DFT results

Crystal & Symmetry & Case & Functional & Cell volume per atom [Å^3/atom] & expt. \\
\hline
rhombohedral rubidium yttrium oxide RbYO₂ & R-3m & - & r²SCAN & 17.1 & - \\
orthorhombic BeB₂O₄ & Pmn2₁ & - & r²SCAN & 7.0 & - \\
monoclinic calcium bismuth fluoride Ca₂BiF & P2₁/c & - & r2SCAN+rVV10 & 25.9 & - \\
rhombohedral In₄NP₃ & R3m & under biaxial strain of +3% in the (0001) plane & GGA-PBEsol & 23.7 & - \\
rhombohedral CdInAsS & R3m & - & r2SCAN+rVV10 & 26.7 & - \\
rhombohedral gallium selenide Ga₆Se & R-3m & - & r²SCAN & 23.7 & - \\
Rb2NaTlZn6O8 & P21 & - & r²SCAN & 15.3 & - \\
tetragonal titanium cobalt germanide TiCo₄Ge₆ & I-42m & - & GGA-PBEsol & 14.2 & - \\
monoclinic Ba₂BiV₂O₇(PO₄) & P2₁/c & - & r²SCAN & 14.8 & - \\
tetragonal potassium beryllium arsenide KBe₄As₃ & P4/mmm & - & r²SCAN & 17.4 & - \\
orthorhombic ordered Hf₀.₂₅Ti₀.₇₅N & Cmmm & - & r²SCAN & 10.1 & - \\
rhombohedral sodium palladium carbide Na₃PdC₂ & R-3m & - & vdW-DF-cx & 19.4 & - \\
alpha-lithium aluminate & - & - & LDA & 7.8 & LiAlO2 (P41212): volume = 10.43 Å³/atom (345 K, diffraction) \\
La2Zn2Al & Cmmm & - & r²SCAN & 24.4 & - \\
orthorhombic lithium aluminum titanium oxide LiAlTiO₄ & Imma & - & r2SCANh & 9.7 & - \\
tetragonal Sr₃Cu₂Sc₂O₅S₂ & I4/mmm & - & r²SCAN & 15.3 & volume = 15.42 Å³/atom (diffraction) \\